r²SCAN gives B₂FeV₂ (space group #127) an E_hull of 51 meV per atom, a cohesive energy of 5.96 eV atom⁻¹, a density of states at the Fermi level of 0.40 per eV per atom, a bare electronic specific heat coefficient γ of 4.65 mJ/(mol K²) and a D_calc of 6.35 g/cm^3. PBEsol+DMFT predicts that Cr₂N₃V₄ (space group #5) (on the lattice of Nb2V4N3) has an electronic specific heat coefficient Cel/T of 44.451 mJ/(mol K²). r²SCAN+rVV10 predicts that amorphous 48.4Al₂O₃·41.3SiO₂·10.3Ta₂O₅ (remark: a learned potential made the glass) has a vibrational entropy (300 K) of 1.72 k_B per atom and a zero point energy EZP of 92.0 meV per atom. r²SCAN predicts that BaO₈P₂Zn₂ (space group #14) has a molar heat capacity at constant volume at 50 K of 55 J/(mol K), a molar heat capacity at constant volume at 100 K of 110 J/(mol K), a molar heat capacity at constant volume at 200 K of 179 J/(mol K), a molar heat capacity at constant volume at 298 K of 222 J/(mol K), a molar heat capacity at constant volume at 600 K of 285 J/(mol K) and a molar heat capacity at constant volume at 1000 K of 308 J/(mol K). PBEsol+DMFT gives GaHf₂In₃Pd₆ (space group #65) an electronic specific heat coefficient Cel/T of 9.22 mJ/(mol K²). r²SCAN+rVV10, harmonic, at constant volume predicts that SSeSr₂ (space group #166) has a Cv (r2SCAN, harmonic, T = 298 K) of 95.6 J/(mol K). GGA-PBEsol gives AgSc₂Sn (space group #225) a lowest optical phonon frequency at Γ (imaginary shown as negative) of 86.18 1/cm, a mean linear expansion coefficient α at 300 K of 13.80 ppm/K, a Grüneisen parameter at 300 K of 1.795, a Cp at 300 K of 100.28 J/(mol K) and an entropy (298.15 K) of 163.64 J/(mol K). r²SCAN gives Ga₅La₂Pd₅ (space group #47) an E_hull of 36 meV per atom, a cohesive energy of 4.35 eV atom⁻¹, a density of states at the Fermi level of 0.52 per eV per atom, a bare electronic specific heat coefficient γ of 14.8 mJ/(mol K²) and a D_calc of 8.72 g/cm^3. PBEsol, harmonic, at constant volume gives β-B₂HfO₅ a constant-volume heat capacity at 298 K (PBEsol, harmonic approximation) of 110.4 J/(mol K). PBEsol+DMFT predicts that HfS₈Sn₂V (space group #156) (+1% biaxial strain in the (0001) plane, other dimensions held) has an electronic specific heat coefficient Cel/T of 62.36 mJ/(mol K²). r²SCAN gives TlCoUS3 (space group Cmcm) a vibrational contribution to the entropy at 50 K of 46.8 J/(mol K), a vibrational contribution to the entropy at 100 K of 97.8 J/(mol K), a vibrational contribution to the entropy at 200 K of 177.6 J/(mol K), a vibrational contribution to the entropy at 298 K of 231.6 J/(mol K), a vibrational contribution to the entropy at 600 K of 332.4 J/(mol K) and a vibrational contribution to the entropy at 1000 K of 408.0 J/(mol K). PBEsol+DMFT predicts that Co₄Pt (space group #87) has an electronic specific heat coefficient Cel/T of 67.65 mJ/(mol K²). r²SCAN gives GaZr₃ (space group #221) an E_hull of 47 meV per atom, a cohesive energy of 5.33 eV atom⁻¹, a density of states at the Fermi level of 0.64 per eV per atom, a bare electronic specific heat coefficient γ of 6.04 mJ/(mol K²) and a D_calc of 6.96 g/cm^3. r²SCAN predicts that Ca₂O₁₂Si₄Zr (space group #11) has a molar heat capacity at constant volume at 50 K of 46 J/(mol K), a molar heat capacity at constant volume at 100 K of 131 J/(mol K), a molar heat capacity at constant volume at 200 K of 249 J/(mol K), a molar heat capacity at constant volume at 298 K of 317 J/(mol K), a molar heat capacity at constant volume at 600 K of 414 J/(mol K) and a molar heat capacity at constant volume at 1000 K of 448 J/(mol K). r²SCAN+rVV10 gives CHKN₄O (space group #14) a molar heat capacity at constant volume at 50 K of 30.4 J/(mol K), a molar heat capacity at constant volume at 100 K of 57.6 J/(mol K), a molar heat capacity at constant volume at 200 K of 81.6 J/(mol K), a molar heat capacity at constant volume at 298 K of 101.6 J/(mol K), a molar heat capacity at constant volume at 600 K of 147.2 J/(mol K) and a molar heat capacity at constant volume at 1000 K of 173.6 J/(mol K). PET-MAD, harmonic, on a structure that the potential relaxed and DFT didn't predicts that Ge₃Pt₂ (space group #194) has an upper-to-lower edge frequency ratio of the lowest phonon band gap (machine-learning potential, 1 if no gap) of 1, a MLIP zero-point energy E_ZPE of 24.7 meV per atom and a harmonic lattice entropy at 298 K from ML force field phonons of 200.5 J/(mol K). PBEsol+DMFT gives CuNiPd₂Sn₄ (space group #12) an electronic specific heat coefficient Cel/T of 8.472 mJ/(mol K²). PBEsol+DMFT gives Au₂CoCuGe₂ (space group #12) (on the lattice of CoAu2CuSn2) an electronic specific heat coefficient Cel/T of 21.282 mJ/(mol K²). r²SCAN gives HfNbSb (space group I4/mmm) an E_hull of 0.0 meV per atom, a cohesive energy of 5.60 eV atom⁻¹, a density of states at the Fermi level of 0.51 per eV per atom, a bare electronic specific heat coefficient γ of 3.60 mJ/(mol K²), a D_calc of 10.42 g/cm^3 and a ΔEf with SOC of -0.490 eV atom⁻¹. first-order quasi-harmonic phonons in HSE06 (with r²SCAN's k-mesh correction) predicts that cubic La2O3 (space group Ia-3) has a Reuss bound on the bulk modulus at 300 K calculated with the HSE06 hybrid functional of 115.6 GPa, a HSE06 average coefficient of linear thermal expansion between 300 and 1000 K of 8.8 ppm/K, an average linear thermal expansion coefficient at 300 K (HSE06) of 7.9 ppm/K, a HSE06 Grüneisen parameter γ at 300 K of 1.43, a constant-pressure heat capacity Cp at 300 K (HSE06) of 109.0 J/(mol K) and a thermal pressure coefficient γV at 300 K calculated with HSE06 of 2.79 MPa/K. Experimentally, La2O3 (A-type hexagonal, P-3m1) has a bulk modulus of 113 GPa. Experimentally, La2O3 (P-3m1) has a heat capacity of 108.8 J/(mol K) (298.15 K, evaluated compilation). Experimentally, La2O3 (hexagonal, P-3m1) has a linear thermal expansion coefficient of 11.9 10⁻⁶/K. r²SCAN predicts that CuInSn (space group #12) has an E_hull of 87 meV per atom, a cohesive energy of 3.14 eV atom⁻¹, a density of states at the Fermi level of 0.37 per eV per atom, a bare electronic specific heat coefficient γ of 2.64 mJ/(mol K²), a D_calc of 7.78 g/cm^3 and a ΔEf with SOC of 0.048 eV atom⁻¹. r²SCAN gives Sr2Ni2ZrS5 (space group C2/m) an E_hull of 48 meV per atom, a cohesive energy of 4.94 eV atom⁻¹, a density of states at the Fermi level of 0.35 per eV per atom, a bare electronic specific heat coefficient γ of 8.2 mJ/(mol K²) and a D_calc of 4.52 g/cm^3. r²SCAN predicts that MgPtIn4 (space group I4/mcm) has a cohesive energy of 3.20 eV atom⁻¹, a density of states at the Fermi level of 0.39 per eV per atom, a bare electronic specific heat coefficient γ of 5.46 mJ/(mol K²), a D_calc of 8.50 g/cm^3 and a ΔEf with SOC of -0.363 eV atom⁻¹. PBEsol+DMFT predicts that PrRh₂Si₂ (space group #139) has an electronic specific heat coefficient Cel/T of 5.640 mJ/(mol K²). When PrRh2Si2 (I4/mmm) is measured, the Sommerfeld coefficient is 18 mJ/(mol K²) (roughly, in the antiferromagnetic state, by relaxation calorimetry, on a single crystal).